Formula; Space group; Case; Method; Remark; Result; lab value
YIn₅; No. 65; -; r²SCAN; -; "Fermi-level DOS projected onto Y 4d orbitals (per eV per Y atom) 0.62; Fermi-level DOS projected onto In 5s orbitals (per eV per In atom) 0.13; Fermi-level DOS projected onto In 5p orbitals (per eV per In atom) 0.28"; -
N; C2221; at 3 GPa; LDA; without LO-TO splitting; highest optical phonon frequency at Γ 2325 cm⁻¹; N2 (Pa-3) at ambient pressure: highest zone-centre phonon 2328 cm⁻¹ (Raman)